Simulation summary

r2SCAN gives Zr2Fe2Ge2C (C2/m) a volume dependence of the magnetic moment, ∂ln m/∂ln V of 0.94 and a bulk modulus (K) of 154 GPa.
r²SCAN+rVV10 predicts that TiSiTe6 (C2/m) has a C46 of -3.7 GPa.
r²SCAN+U gives Co2(AsO4)Cl (P21/m) an average volume per atom of 14.1 A^3/atom. In experiments on it, the volume is 13.98 Å³/atom (diffraction).
r²SCAN with HSE06 band edges predicts that fluorine substituting for oxygen in KZr(HPO4)(PO4) (P2/c) (at (0.25, 0.29, 0.21), Wyckoff 4g, synthesis conditions most conducive to this defect) has a ΔE_f(q = +1) with the Fermi energy at the VBM of -2.58 eV and a ΔE_f(q = -1) with the Fermi energy at the VBM of 6.73 eV.
r2SCAN gives PrAlGe (I4_1md) an imaginary part of the interband dielectric function at 3 eV of 14 and an imaginary part of the interband dielectric function at 5 eV of 11.
HSE06 gives Cd5ZnS3Se3 (R3) a calculated minimum direct energy gap of 1.721 eV.
r2SCAN predicts that barium monoferrite (BaFe2S4) (remark: has imaginary modes; without LO-TO splitting) has a top zone-centre optical mode of 400 cm^-1.
r²SCAN+rVV10 predicts that SiO0.196N1.203 glass (remark: a learned potential made the glass) has a ρ of 3.037 g cm⁻³, an E-modulus of 250 GPa, an average cation coordination of 4.04, an avg. bond length of 1.729 Å and a ΔE_f of -1.29 eV per atom.